## B6PH10NO15 (P-1, Z = 2, 295 K, diffraction)
Experimental results
unit cell volume: 639.6 Å³, or 9.69 Å³ per atom

## Na3P (P63/mmc, Z = 2, 165 K, diffraction)
Experimental results
unit cell volume: 186.6 Å³, or 23.32 Å³ per atom